Values from experiment

CoS (β, NiAs type, P63/mmc, Z = 2) by measurement -> conventional cell volume 50.55 Å³, or 12.64 Å³ per atom
H7CNO (Pbca, 80 atoms per cell, 4 K, diffraction) by measurement -> conventional cell volume 641.1 Å³, or 8.01 Å³ per atom
AlH3 (Pnnm, 24 atoms per cell, synchrotron X-ray powder diffraction) by measurement -> conventional cell volume 228.6 Å³, or 9.52 Å³ per atom
SrV3O7 (Pmmn, Z = 2, 125 K, diffraction) by measurement -> conventional cell volume 294 Å³, or 13.36 Å³ per atom
NdN (Fm-3m, Z = 4, diffraction) by measurement -> conventional cell volume 137.5 Å³, or 17.18 Å³ per atom
C5H6O4NS2Cl (P21/c, 76 atoms per cell, 173 K, diffraction) by measurement -> conventional cell volume 951.2 Å³, or 12.52 Å³ per atom
BaHg (CsCl type, Pm-3m, Z = 1) by measurement -> conventional cell volume 70.19 Å³, or 35.09 Å³ per atom
Cu3P4H8N2O12F4 (P21/c, 66 atoms per cell, 120 K, diffraction) by measurement -> conventional cell volume 674.8 Å³, or 10.22 Å³ per atom
Ta (body-centered cubic, Im-3m, 2 atoms per cell, 293 K) by measurement -> conventional cell volume 36.02 Å³, or 18.01 Å³ per atom
NaH (rock salt, Fm-3m, 8 atoms per cell, X-ray diffraction) by measurement -> conventional cell volume 116.2 Å³, or 14.53 Å³ per atom
FeGa3 (tP16, P42/mnm, 16 atoms per cell) by measurement -> conventional cell volume 257.2 Å³, or 16.07 Å³ per atom
FeSiNi2 (Fm-3m, 16 atoms per cell, X-ray diffraction) by measurement -> conventional cell volume 172.2 Å³, or 10.76 Å³ per atom
CuCdSb (cubic, F-43m, 12 atoms per cell) by measurement -> conventional cell volume 247.1 Å³, or 20.59 Å³ per atom
Pr2Ru2O7 (pyrochlore, Fd-3m, 88 atoms per cell) by measurement -> conventional cell volume 1110 Å³, or 12.62 Å³ per atom
Sr2I2O (Ibam, Z = 4, 173 K, diffraction) by measurement -> conventional cell volume 621.8 Å³, or 31.09 Å³ per atom
C6H4O5N2 (P212121, 68 atoms per cell, diffraction) by measurement -> conventional cell volume 733.4 Å³, or 10.78 Å³ per atom